{"compound": "CS2", "space_group": "P42/mnm", "system": "at p = 1.5 GPa", "method": "HISS", "computed band gap [eV]": 3.52}
{"compound": "Mg2TeSe", "space_group": "I-42d", "system": "temperature: 300", "method": "Boltzmann equation in PET-MAD, on a structure that the potential relaxed and DFT didn't", "κC/(κP + κC) at room temperature (phonon BTE, ML potential) [%]": 1.26, "MLIP-BTE ratio of four-phonon to total scattering for heat-conducting modes at room temperature [%]": 14.1, "MLIP-BTE mean free path Λ50 at 50% thermal conductivity accumulation at room temperature [nm]": 122.3, "a-axis lattice thermal conductivity at room temperature (BTE, machine-learned potential) [W m⁻¹ K⁻¹]": 11.86, "b-axis lattice thermal conductivity at room temperature (machine-learned interatomic potential, phonon BTE) [W m⁻¹ K⁻¹]": 11.86, "lattice contribution to the c-axis thermal conductivity at room temperature from Boltzmann transport theory with a machine learning potential (MLP) [W m⁻¹ K⁻¹]": 10.88}
{"compound": "CoPtGa2O6", "space_group": "I41/acd", "method": "r2SCAN+U", "ρ [g cm⁻³]": 7.64, "decomposition energy (negative if stable) [meV atom⁻¹]": 106}
{"compound": "MgCu2HfTe4", "space_group": "I-42m", "method": "GW (G₀W₀@r2SCAN)", "computed band gap [eV]": 1.62}
{"compound": "BaLi4Sb2", "space_group": "R-3m", "method": "PET-OMat-S (machine-learned potential)", "formation energy from the elements [eV/atom]": -0.78}
{"compound": "LuPt2Si", "space_group": "Pnma", "system": "single antimony impurity atom", "method": "r2SCAN", "remark": "it replaces Si; with a chemical potential of -1.17 eV for the replaced atom", "ΔH_sol (elemental solute reference) [eV]": 0.42}
{"compound": "C10H24AlN3", "space_group": "P-1", "method": "r2SCAN+rVV10", "C44 [GPa]": 5.3, "C55 [GPa]": 6.3, "C66 [GPa]": 6.4, "C14 [GPa]": 1.1, "C15 [GPa]": -0.8, "C16 [GPa]": 3.2}
{"compound": "Ac4Ir2S", "space_group": "R-3m", "method": "r2SCAN+rVV10", "3p orbital population per S atom (occupied states)": 4.6, "DOS-weighted average of E − EF over occupied S 3p states [eV]": -3.91}
{"compound": "Cu10Si3", "space_group": "P63/m", "method": "r2SCAN", "reflectance at 450 nm [%]": 51, "reflectance at 550 nm [%]": 64, "reflectance at 633 nm [%]": 61, "reflectance at 650 nm [%]": 60}
{"compound": "ZnIn6Ga", "space_group": "Amm2", "method": "r2SCAN", "interband contribution to ε2 at 0.5 eV": 152, "interband contribution to ε2 at 0.75 eV": 60, "interband contribution to ε2 at 1 eV": 50, "interband contribution to ε2 at 1.25 eV": 40, "interband contribution to ε2 at 1.5 eV": 28, "interband contribution to ε2 at 2 eV": 14}
{"compound": "chalcopyrite CdGeP2", "space_group": "I-42d", "experiment": "band gap = 1.8 eV (chalcopyrite, 298 K)", "method": "vdW-DF-cx", "computed band gap [eV]": 0.80}
{"compound": "Mg6Ir5Zn", "space_group": "Cmmm", "method": "r2SCAN", "volume-normalised absorption cross-section of a small spherical particle in water over 400–700 nm [μm²/μm³]": 22, "volume-normalised absorption cross-section of a small spherical particle in water over 700–1350 nm [μm²/μm³]": 4.0}
{"compound": "Sc2InGaO6", "space_group": "P-3m1", "system": "-3% strain along [0001], no Poisson relaxation", "method": "HSE06", "computed minimum vertical band gap [eV]": 3.861, "strain energy [meV atom⁻¹]": 10.38, "σ_uniaxial (tensile > 0) [GPa]": -8.880}
{"compound": "C8H7N3O4", "space_group": "P-1", "method": "r2SCAN+rVV10", "mean Bader atomic volume of carbon [Å3]": 8.0, "mean Bader atomic volume of hydrogen [Å3]": 3.5, "mean Bader atomic volume of oxygen [Å3]": 17.5, "mean Bader atomic volume of nitrogen [Å3]": 14.8}
{"compound": "RbPbCuS2", "space_group": "P2/c", "method": "r2SCAN+rVV10", "mean net atomic charge of Rb from Bader analysis [e]": 0.82, "mean net atomic charge of Pb from Bader analysis [e]": 0.90, "mean net atomic charge of Cu from Bader analysis [e]": 0.32, "mean net atomic charge of S from Bader analysis [e]": -1.02}
{"compound": "KNbF6", "space_group": "Fm-3m", "system": "(100) surface", "method": "r2SCAN", "surface energy [J/m²]": 0.08}
{"compound": "ScPd2Cu2", "space_group": "C2/m", "method": "r2SCAN", "electric field gradient (EFG) Vzz at scandium nuclei [×10²¹ V/m²]": 1.79, "EFG asymmetry (Sc)": 0.21, "Sc quadrupolar coupling magnitude [MHz]": 9.55, "highest nuclear quadrupole resonance frequency of scandium [MHz]": 2.04, "electric field gradient (EFG) Vzz at palladium nuclei [×10²¹ V/m²]": -5.82, "EFG asymmetry (Pd)": 0.49}
{"compound": "HfSnO4", "space_group": "Cmmm", "system": "H at an interstitial site (H_i)", "method": "r2SCAN", "relaxation volume Ω_rel of an interstitial hydrogen atom [Å3]": 7.5, "net cell magnetic moment change ΔM for one added H atom [μB]": 0.00}
{"compound": "AgBO2", "space_group": "I-42d", "system": "hole-type charge carriers", "method": "HSE06 + spin-orbit coupling", "thermopower S with 1e+18 carriers/cm³ at 900 K [uV/K]": 896, "thermopower S with 1e+19 carriers/cm³ at 900 K [uV/K]": 697, "thermopower S with 1e+20 carriers/cm³ at 900 K [uV/K]": 499, "thermopower S with 1e+21 carriers/cm³ at 900 K [uV/K]": 303}
{"compound": "EuGe2-type BaSi2", "system": "at p = 1 GPa", "experiment": "BaSi2 (P-3m1) at ambient pressure: volume = 25.20 Å³/atom (diffraction)", "method": "HSE03", "mean atomic volume [Å3/atom]": 24.9}
{"compound": "Cu2MgSiSe2S2", "space_group": "C2", "system": "hole-type charge carriers", "method": "HSE06 + spin-orbit coupling", "maximum S²σ/τ at room temperature for abs(S) ≥ 100 μV/K [×10¹⁰ W/(m K² s)]": 18}
{"compound": "Sb2Te3", "space_group": "C2/m", "system": "Mg on Sb's site, site 4i at 0.24 0 0.68", "method": "r2SCAN+rVV10 with HSE06 band edges", "E(+1/−1) - E_VBM [eV]": 0.16, "E_CBM - E(+1/−1) [eV]": 0.35}
{"compound": "WTi2VC4", "system": "(11-20) thin film, approx. thickness 8 Å, Nb instead of the outermost Ti", "method": "HSE06", "average DOS within approximately ±0.2 eV of the Fermi level [states/eV per atom]": 0.311}
{"compound": "Y3AuO6", "space_group": "P-1", "method": "r2SCAN", "C11 [GPa]": 240, "C12 [GPa]": 104, "C13 [GPa]": 118, "C22 [GPa]": 336, "C23 [GPa]": 96.6, "C33 [GPa]": 210}
{"compound": "BaSrCaWO6", "space_group": "Cm", "method": "HSE06", "mean atomic volume [Å3/atom]": 14.3}
{"compound": "Ag2TeO3", "space_group": "P21/c", "system": "antisite Ag on the Te sublattice (Ag_Te), in equilibrium with the host's decomposition products", "method": "r2SCAN with HSE06 band edges", "defect formation energy ΔHD,q (q = -2, EF = EV) [eV]": 5.70, "defect formation energy ΔHD,q (q = -3, EF = EV) [eV]": 7.51, "defect formation energy ΔHD,q (q = -4, EF = EV) [eV]": 10.73}
{"compound": "Co2AgAl", "space_group": "P4/mmm", "method": "HSE06", "computed band gap [eV]": 0.00}
{"compound": "SrLa2SnO6", "space_group": "R3", "system": "at 4 GPa", "method": "PET-MAD-S 1.6 (machine-learned potential)", "mean atomic volume [Å3/atom]": 15.1}
{"compound": "Cs2SnSb2", "space_group": "Ibam", "method": "r2SCAN+rVV10", "mean net atomic charge of Cs from Bader analysis [e]": 0.74, "mean net atomic charge of Sn from Bader analysis [e]": 0.29, "mean net atomic charge of Sb from Bader analysis [e]": -0.88}
{"compound": "La6Ni6P17", "space_group": "I-43m", "method": "r2SCAN", "F_vib(50 K) [meV atom⁻¹]": 44, "F_vib(100 K) [meV atom⁻¹]": 42, "F_vib(200 K) [meV atom⁻¹]": 28, "F_vib(298 K) [meV atom⁻¹]": 5, "F_vib(600 K) [meV atom⁻¹]": -106, "F_vib(1000 K) [meV atom⁻¹]": -312}
{"compound": "Ag6In5Ga", "space_group": "Immm", "method": "r2SCAN", "reflectance at 450 nm [%]": 79, "reflectance at 550 nm [%]": 71, "reflectance at 633 nm [%]": 77, "reflectance at 650 nm [%]": 78}
{"compound": "interface between W(110) and ZrO2(100) (polar orthorhombic hafnia structure)", "method": "r2SCAN+rVV10", "remark": "this method failed a lab check: a work of adhesion's change between two substrates", "interfacial work of separation [J/m²]": 2.20, "effective work of adhesion min(W_sep, 2γ_metal) [J/m²]": 2.20, "wetting angle θ [°]": 116}